| Crystal | Symmetry | Case | Method | Remark | Result | expt. |
|---|---|---|---|---|---|---|
| hafnium | P6₃/mmc, No. 194 | - | r2SCAN | - | square root of the c-axis mean-square displacement (MSD) of Hf at 298 K 0.080 Å; square root of the mean-square displacement (MSD) of Hf along an axis normal to c at 298 K 0.080 Å | - |
| SrSc₂Pd₃ | P4/mmm, No. 123 | - | r2SCAN | - | strontium 4d density of states at the Fermi energy per eV per strontium atom 0.69; scandium 3d density of states at the Fermi energy per eV per scandium atom 0.75; palladium 4d density of states at the Fermi energy per eV per palladium atom 0.13 | - |
| TiVN₂ | P6₃/mmc, No. 194 | - | r2SCAN | - | V/N 9.1 A^3/atom | - |
| CuAgGa₂Br₈ | C2, No. 5 | - | r²SCAN+D4 | doubtful | harmonic average of the effective mass of holes over crystal directions 3.419 m_0 | - |
| Ca₂NbWN₅ | Cmc2₁, No. 36 | at 300 K | r2SCAN | - | percentage ratio of third-order to harmonic forces under classical thermal sampling 15; four-phonon percentage of the total scattering rate of heat-carrying phonons 4; wave-like tunneling share of κL in percent 8 | - |
| KMgCo₂Cl₈ | P1̄, No. 2 | - | r²SCAN+U+rVV10 | - | net magnetization 0.00 μB/atom | - |
| LaInTeO₆ | P312, No. 149 | electrons in the conduction band | HSE06+SOC | - | peak thermoelectric power factor per relaxation time at room temperature 2.8 ×10¹⁰ W/(m K² s); peak thermoelectric power factor per relaxation time at 600 K 7.6 ×10¹⁰ W/(m K² s); peak thermoelectric power factor per relaxation time at 900 K 13 ×10¹⁰ W/(m K² s) | - |
| (1 1 1) cubic scandia surface | - | - | r²SCAN+rVV10 | - | E_vac − E_CBM (semilocal DFT) 2.36 eV; surface ionisation potential from a semi-local functional 6.80 eV | - |
| Ba₂AuP | Fm3̄m, No. 225 | temperature: 300 | r2SCAN | - | r2SCAN Boltzmann-transport lattice thermal conductivity κl along the best-conducting direction at room temperature 1.17 W/mK; κL (avg., isotopically pure, 300 K, r2SCAN-BTE) 1.17 W/mK; relative weight of four-phonon processes in the scattering of heat-conducting phonons at room temperature (r2SCAN Boltzmann transport) 15.1 %; cutoff MFP giving half of the total lattice thermal conductivity at room temperature by the BTE with the r2SCAN meta-GGA 4.8 nm; κph,a (300 K, r2SCAN BTE) 1.17 W/mK; b-axis lattice thermal conductivity at room temperature from the Boltzmann transport equation with r2SCAN 1.17 W/mK | - |
| BaPdP2 | Cmcm | - | optPBE-vdW | - | density of states N(E) averaged over approximately EF ± 0.2 eV 0.373 states/eV per atom | - |
| Mn₃B₄ | Immm, No. 71 | at 300 K | r2SCAN | metallic, and in good metals electrons carry most of the heat; the lattice part leaves out scattering by electrons, so may be too high | electronic thermal conductivity at room temperature from the Wiedemann–Franz law (PBEsol) 22 W/mK; a-axis lattice thermal conductivity of a single 100 nm grain 31 W/mK; single-grain lattice thermal conductivity κl (b axis, 100 nm grain) 23 W/mK; c-axis lattice thermal conductivity of a single 100 nm grain 17 W/mK | - |
| Sc₂Ni₃Al₉ | C2/c, No. 15 | - | r2SCAN | - | elastic constant C46 5.3 GPa | - |
| Rb₄Cu₂BiAs | Amm2, No. 38 | - | r²SCAN+rVV10 | - | electron density-of-states effective mass 0.28 m_0; Nc at room temperature 3.8e+18 cm^-3; energy distance from the lowest conduction band to the next 0.36 eV; hole eff. mass 1.2 m_0; hole DOS mass mdh 3.3 m_0; Nv at room temperature 1.5e+20 cm^-3 | - |
| Ge₃TiO₈ | Pmmm, No. 47 | - | PBEsol | - | lowest ω_opt(Γ) (< 0 if imaginary) 109.2 cm-1; mean κ_lat (T = 300 K) 23.12 W/mK; directionally averaged lattice thermal conductivity at room temperature without isotope scattering 23.77 W/mK | - |
| Bi2MnTe4 | R-3m | - | HSE06 | - | computed energy gap 1.13 eV | band gap = 0.17 eV (single crystal, 30 K, infrared interband onset) |
| magnesium niobate | Pbcn, No. 60 | electrons in the conduction band | r²SCAN+SOC | The electrons are so heavy that they may hop rather than move in bands, which the calculation assumes | peak thermoelectric power factor per relaxation time at room temperature 10 ×10¹⁰ W/(m K² s); peak thermoelectric power factor per relaxation time at 600 K 11 ×10¹⁰ W/(m K² s); peak thermoelectric power factor per relaxation time at 900 K 9.7 ×10¹⁰ W/(m K² s) | - |
| PdAu₂Bi | F4̄3m, No. 216 | - | r2SCAN | - | wavelength of the reflectance dip 400 nm; reflectance at the dip minimum 49 % | - |
| BiCu₂F₈ | I422, No. 97 | - | HSE06 | - | computed energy gap 0.00 eV | - |
| (1 0 0) CsCuO surface | Cmcm, No. 63 | atoms: as cut | HSE06, as a correction to r²SCAN | - | surface ionisation energy calculated with HSE06 3.51 eV; E_vac − EC (HSE06) 1.11 eV | - |
| olivine lithium tetrachlorozincate | - | - | r2SCAN | - | V/N 20.4 A^3/atom | volume = 20.68 Å³/atom (diffraction) |
| SrCa₂BiP | P4/mmm, No. 123 | - | r²SCAN+rVV10 | - | band gap pressure coefficient 33.7 meV/GPa; computed ∂Eg/∂(ln V) -1.30 eV; computed logarithmic volume derivative of the minimum direct bandgap -1.30 eV; bulk modulus under hydrostatic loading 38.5 GPa | - |
| TiCu₂Zn₃ | P6₃/mmc, No. 194 | - | r2SCAN | - | absorption cross section per unit volume of a small sphere in water from 400 to 700 nm 15 μm²/μm³; absorption cross section per unit volume of a small sphere in water from 700 to 1350 nm 6.2 μm²/μm³ | - |
| (1 1 1) Y₂CuSn₆ surface | Cmmm, No. 65 | - | r2SCAN | - | E_vac − EF 3.93 eV | - |
| (1 0 2) Ca₅P₃ surface | Pnma, No. 62 | - | r²SCAN+rVV10 | perhaps lowered by a distortion | specific surface energy 0.87 J/m² | - |
| 4H-silicon carbide | P6₃mc, No. 186 | Ti dopant on a Si site complexed with a vacant Si site | HSE06 | Ti_Si–v_Si(0) can rearrange into a lower defect; Ti_Si–v_Si can rearrange into a lower defect; v_Si can rearrange into a lower defect | complex binding energy (positive means attraction) for neutral defects -0.04 eV | - |
| Ag₂HgO₂ | P4₃2₁2, No. 96 | - | r²SCAN shifted to the HSE06 gap | - | long-wavelength index of refraction 2.59; electronic part of the relative permittivity (εel) 6.72; refractive index at a wavelength of 589 nm 2.92; Δn (long-wavelength limit) 0.190; 589 nm birefringence 0.202; direct absorption onset at α = 1 μm⁻¹ 2.14 eV | - |
| Ag₂SeF₆ | C2/m, No. 12 | - | r2SCAN | - | electron mass parallel to the b-axis 0.79 m_0; me* at 2° from c 1.5 m_0; electron effective mass m* along a direction tilted 2° from the reciprocal axis a* 2.6 m_0 | - |
| amorphous B2O3 on InAlAs2 | - | - | dielectric-dependent PBE0 | a learned potential made the glass; this method failed its lab check | computed energy gap of the insulator 10.383 eV | - |
| o-hafnia | Pca2₁, No. 29 | - | PBEsol | - | V/N 11.0 A^3/atom | HfO2 (P21/c): volume = 11.53 Å³/atom (diffraction) |
| KNa₂BiBr₆ | R3, No. 146 | - | r²SCAN+rVV10 | - | computed minimum direct band gap with spin-orbit coupling 2.84 eV | - |
| Ca₃Rh(CN)₃ | P6₃/m, No. 176 | - | r²SCAN+SOC | The undoped crystal's own electrons and holes change the coefficient by 10 μV/K or more up to 10¹⁸ per cm³ at 600 K and up to 10¹⁹ at 900 K, and the second set's often at heavier doping and lower temperature too. Those values, of which some even have their sign reversed, hang on the gap, and on giving electrons and holes the same relaxation time. r2SCAN usually makes a gap too narrow. HSE06 gives these bands a gap of 1.29 eV | S_undoped(600 K) with DOS scattering -691 μV K⁻¹; S_undoped(900 K) with DOS scattering -467 μV K⁻¹ | - |
| LiZrBi | P4/nmm, No. 129 | - | r2SCAN | - | C33 69.29 GPa; C44 6.68 GPa; Poisson's ratio from the Hill-averaged bulk and shear moduli 0.348; longitudinal sound speed in the polycrystalline material 2.756 km s⁻¹; transverse acoustic velocity vT in polycrystalline form 1.330 km s⁻¹; elastic Debye temperature θD 152.2 K | - |